Simulation summary

GaBSb2 [P-4m2] | PET-OMAD-S (machine-learned potential) | frequency of the lowest Γ-point optical mode (negative values denote imaginary frequencies) 80.32 cm⁻¹ | direction-averaged CLTE at room temperature 5.365 10⁻⁶/K | in-plane (⊥ c) coefficient of linear thermal expansion at room temperature 5.351 10⁻⁶/K | α<sub>c</sub> at room temperature 5.394 10⁻⁶/K | Grüneisen γ(300 K) 0.703 | C<sub>p</sub>(300 K) 87.92 J/(mol K)
cubic AsB | PBEsol | direction-averaged CLTE at room temperature 3.977 10⁻⁶/K | Grüneisen γ(300 K) 0.805 | C<sub>p</sub>(300 K) 34.38 J/(mol K) | entropy at 298.15 K 31.52 J/(mol K); vs observed: linear thermal expansion coefficient 4.2 10⁻⁶/K (298 K, X-ray diffraction), Grüneisen parameter 0.82 (cubic), heat capacity 34 J/(mol K) (zincblende, 300 K), standard entropy 31.5 J/(mol K) (298 K)
AlN<sub>3</sub>Sc<sub>2</sub> [I4/mmm] | PET-OMAD-S (machine-learned potential) | entropy at 298.15 K 91.92 J/(mol K)
CN<sub>2</sub>Ni<sub>2</sub>O [P-6m2] | PET-OMat, harmonic (on a structure that the potential relaxed and DFT didn't) | MLIP ratio of the top to the bottom of the first phonon gap (1 if gapless) 1.39 | ZPE (MLIP) 87.6 meV/atom | S<sub>vib</sub> (298 K, MLIP) 106.2 J/(mol K) | lattice specific heat C<sub>v</sub> at 298 K (harmonic phonons, ML potential) 108.0 J/(mol K)
fluorite CaF<sub>2</sub> | PET-OMAD-S (machine-learned potential) | frequency of the lowest Γ-point optical mode (negative values denote imaginary frequencies) 250.1 cm⁻¹ | direction-averaged CLTE at room temperature 19.36 10⁻⁶/K | Grüneisen γ(300 K) 1.767 | C<sub>p</sub>(300 K) 67.83 J/(mol K) | entropy at 298.15 K 69.48 J/(mol K); vs observed: linear thermal expansion coefficient 20 10⁻⁶/K (polycrystal, hot-pressed), Grüneisen parameter 1.839 (fluorite, 295.5 K, pulse ultrasonic), heat capacity 67.03 J/(mol K), standard entropy 68.87 J/(mol K) (fluorite, 298.15 K)
B1 LaTe | PBEsol | direction-averaged CLTE at room temperature 11.46 10⁻⁶/K | Grüneisen γ(300 K) 1.697 | C<sub>p</sub>(300 K) 50.60 J/(mol K) | entropy at 298.15 K 89.98 J/(mol K); vs observed: linear thermal expansion coefficient 18 10⁻⁶/K (293 to 573 K, X-ray)
ClIrS [Pmmn] | PET-MAD, harmonic (on a structure that the potential relaxed and DFT didn't) | MLIP ratio of the top to the bottom of the first phonon gap (1 if gapless) 1.3 | ZPE (MLIP) 42.3 meV/atom | S<sub>vib</sub> (298 K, MLIP) 84.9 J/(mol K) | lattice specific heat C<sub>v</sub> at 298 K (harmonic phonons, ML potential) 66.6 J/(mol K)
TlInCl2 [Fm-3m], temperature: 300 | PET-OMAD, anharmonic (SCPH), at 300 K (on a structure that the potential relaxed and DFT didn't) | MLIP-based SCPH volume V at room temperature 27.79 Å³ per atom | lattice vibrational entropy at room temperature (SCPH, ML force field) 220.4 J/(mol K)
SnB2O3F2 [P3], element: Sn | a learned potential, harmonic, on a structure that the potential relaxed and DFT didn't | MLIP ratio of the top to the bottom of the first phonon gap (1 if gapless) 1.05 | ZPE (MLIP) 96.7 meV/atom | S<sub>vib</sub> (298 K, MLIP) 131.2 J/(mol K) | MLIP-predicted mean tin phonon frequency 104 cm⁻¹ | rms displacement of Sn along one axis at 298 K from a machine-learned potential 0.096 Å
AlH3 [R-3c], at 6 GPa | PBEsol | frequency of the lowest Γ-point optical mode (negative values denote imaginary frequencies) 284.8 cm⁻¹ | direction-averaged CLTE at room temperature 4.965 10⁻⁶/K | in-plane (⊥ c) coefficient of linear thermal expansion at room temperature 5.278 10⁻⁶/K | α<sub>c</sub> at room temperature 4.338 10⁻⁶/K | Grüneisen γ(300 K) 0.442 | C<sub>p</sub>(300 K) 37.528 J/(mol K); vs observed: AlH3 (R-3c) at ambient pressure: heat capacity 40 J/(mol K)
Al<sub>5</sub>B<sub>4</sub>Mo<sub>4</sub>Ni<sub>3</sub> [Pmmm] | PBEsol, quasi-harmonic to first order, at constant pressure, with the electrons' part, if any | C<sub>p</sub> at room temperature (PBEsol) 333 J/(mol K)
HfTiMo [Imma] | a learned potential, harmonic, at constant volume, on a structure that the potential relaxed and DFT didn't | lattice specific heat C<sub>v</sub> at 298 K (harmonic phonons, ML potential) 71.1 J/(mol K)
rock salt NSc [Fm-3m], at 1.5 GPa | PBEsol | direction-averaged CLTE at room temperature 7.310 10⁻⁶/K | Grüneisen γ(300 K) 1.722 | C<sub>p</sub>(300 K) 37.92 J/(mol K) | entropy at 298.15 K 29.46 J/(mol K); vs observed: NSc (Fm-3m) at ambient pressure: heat capacity 37 J/(mol K); NSc (cubic, Fm-3m) at ambient pressure: standard entropy 29.7 J/(mol K) (298 K); NSc (face-centred cubic, Fm-3m) at ambient pressure: linear thermal expansion coefficient 8.4 10⁻⁶/K (293 to 1343 K)
Al<sub>3</sub>Ge<sub>4</sub>La<sub>2</sub> [Cmce] | PBEsol, quasi-harmonic to first order, at constant pressure, with the electrons' part, if any | C<sub>p</sub> at room temperature (PBEsol) 219.6 J/(mol K)
Ba<sub>3</sub>OSn [P6<sub>3</sub>/m], element: Ba | PBEsol, harmonic, at constant volume | isochoric heat capacity at T = 298 K from harmonic lattice dynamics (DFT-PBEsol) 121.0 J/(mol K)
BCIrLu [P4/nmm] | a learned potential, quasi-harmonic to first order, at constant pressure, on a structure that the potential relaxed and DFT didn't | molar heat capacity C<sub>p</sub> at room temperature using a machine-learning force field 80.4 J/(mol K)
Cd2MgS3 [P3m1] | PBEsol | frequency of the lowest Γ-point optical mode (negative values denote imaginary frequencies) 38.72 cm⁻¹ | direction-averaged CLTE at room temperature 3.465 10⁻⁶/K | Grüneisen γ(300 K) 0.398 | C<sub>p</sub>(300 K) 136.68 J/(mol K) | entropy at 298.15 K 197.46 J/(mol K)
cubic In<sub>2</sub>S<sub>4</sub>Zn | PBEsol, harmonic | PBEsol first phonon gap edge ratio (upper/lower, 1 if gapless) 1.03 | harmonic ZPVE at the GGA-PBEsol level 35.7 meV/atom | S<sub>vib</sub> (298 K, PBEsol) 221.2 J/(mol K)
IMg<sub>2</sub>P [R-3m] | PET-OMAD-S (machine-learned potential) | frequency of the lowest Γ-point optical mode (negative values denote imaginary frequencies) 29.45 cm⁻¹ | direction-averaged CLTE at room temperature 20.75 10⁻⁶/K | in-plane (⊥ c) coefficient of linear thermal expansion at room temperature 16.30 10⁻⁶/K | α<sub>c</sub> at room temperature 29.65 10⁻⁶/K | Grüneisen γ(300 K) 1.714 | C<sub>p</sub>(300 K) 95.64 J/(mol K)
Al<sub>4</sub>CO<sub>4</sub> [Cmc2<sub>1</sub>] | PBEsol, quasi-harmonic to first order, at constant pressure, with the electrons' part, if any | C<sub>p</sub> at room temperature (PBEsol) 145.8 J/(mol K)
TiMoSn [Pnma], element: Sn | a learned potential, harmonic, at constant volume, on a structure that the potential relaxed and DFT didn't | lattice specific heat C<sub>v</sub> at 298 K (harmonic phonons, ML potential) 69.9 J/(mol K)
BSc<sub>3</sub>Tl [Pm-3m] | PBEsol | frequency of the lowest Γ-point optical mode (negative values denote imaginary frequencies) 97.84 cm⁻¹ | direction-averaged CLTE at room temperature 9.723 10⁻⁶/K | Grüneisen γ(300 K) 1.259 | C<sub>p</sub>(300 K) 114.95 J/(mol K) | entropy at 298.15 K 162.30 J/(mol K)
BeHf<sub>8</sub>Pd<sub>7</sub>Sn<sub>8</sub> [F-43m], element: Sn | r2SCAN, harmonic | r2SCAN ratio of the top to the bottom of the first phonon gap (1 if gapless) 1.04 | zero-point energy (ZPE) calculated with r2SCAN 26.8 meV/atom | r2SCAN phonon entropy S<sub>ph</sub>(298 K) 886 J/(mol K) | average vibrational frequency of Sn (r2SCAN) 139 cm⁻¹ | mean force constant of Sn (r2SCAN) 147 N/m | RMS displacement of Sn along one axis at 0 K (r2SCAN) 0.0341 Å
hcp Y | PBEsol | frequency of the lowest Γ-point optical mode (negative values denote imaginary frequencies) 89.57 cm⁻¹ | direction-averaged CLTE at room temperature 7.170 10⁻⁶/K | Grüneisen γ(300 K) 0.667 | C<sub>p</sub>(300 K) 25.75 J/(mol K) | entropy at 298.15 K 44.48 J/(mol K); vs observed: linear thermal expansion coefficient 10.6 10⁻⁶/K (polycrystal, 295 K, CRC Handbook value), Grüneisen parameter 1, heat capacity 26.7 J/(mol K) (hcp, 298 K), standard entropy 44.4 J/(mol K) (α, 298 K)
TiAl3-type TlPd3 [I4/mmm] | PBEsol | frequency of the lowest Γ-point optical mode (negative values denote imaginary frequencies) 120.7 cm⁻¹ | direction-averaged CLTE at room temperature 12.90 10⁻⁶/K | Grüneisen γ(300 K) 2.539 | C<sub>p</sub>(300 K) 100.80 J/(mol K) | entropy at 298.15 K 161.80 J/(mol K)
Ni<sub>2</sub>Si<sub>2</sub>Zr [Fmmm] | PET-OMAD-S (machine-learned potential) | direction-averaged CLTE at room temperature 10.46 10⁻⁶/K | Grüneisen γ(300 K) 1.926 | C<sub>p</sub>(300 K) 110.95 J/(mol K) | entropy at 298.15 K 125.45 J/(mol K)
antifluorite Rb2Te [Fm-3m] | PET-OMAD-S (machine-learned potential) | direction-averaged CLTE at room temperature 35.56 10⁻⁶/K | Grüneisen γ(300 K) 1.571 | C<sub>p</sub>(300 K) 77.91 J/(mol K) | entropy at 298.15 K 166.65 J/(mol K)
CaDyH<sub>6</sub>Re [F-43m] | PBEsol, quasi-harmonic to first order, at constant pressure | C<sub>p</sub> at room temperature (PBEsol) 121.5 J/(mol K)
NiSi [Pmmn] | PBEsol with the coupling to phonons | Sommerfeld constant γ 1.54 mJ/(mol K²); vs observed: NiSi (Pnma): Sommerfeld coefficient 1.73 mJ/(mol K²)
AlLiO<sub>8</sub>Si<sub>3</sub> [Pc], element: Li | a learned potential, harmonic, on a structure that the potential relaxed and DFT didn't | MLIP ratio of the top to the bottom of the first phonon gap (1 if gapless) 1.09 | ZPE (MLIP) 99.2 meV/atom | S<sub>vib</sub> (298 K, MLIP) 181 J/(mol K) | MLIP-predicted mean lithium phonon frequency 262 cm⁻¹ | rms displacement of Li along one axis at 298 K from a machine-learned potential 0.159 Å
B2 SeTh | r2SCAN, harmonic, at constant volume | isochoric heat capacity at 298 K from r2SCAN harmonic lattice dynamics 48.6 J/(mol K)
Ni<sub>2</sub>P<sub>4</sub>Sr [I4/mmm], element: Sr | PBEsol, harmonic | PBEsol first phonon gap edge ratio (upper/lower, 1 if gapless) 1.1 | harmonic ZPVE at the GGA-PBEsol level 46.6 meV/atom | S<sub>vib</sub> (298 K, PBEsol) 184.1 J/(mol K) | isochoric heat capacity at T = 298 K from harmonic lattice dynamics (DFT-PBEsol) 151.2 J/(mol K) | Sr-projected mean phonon frequency from PBEsol 94 cm⁻¹ | single-axis r.m.s. vibration amplitude of strontium at 298 K calculated with the PBEsol functional 0.122 Å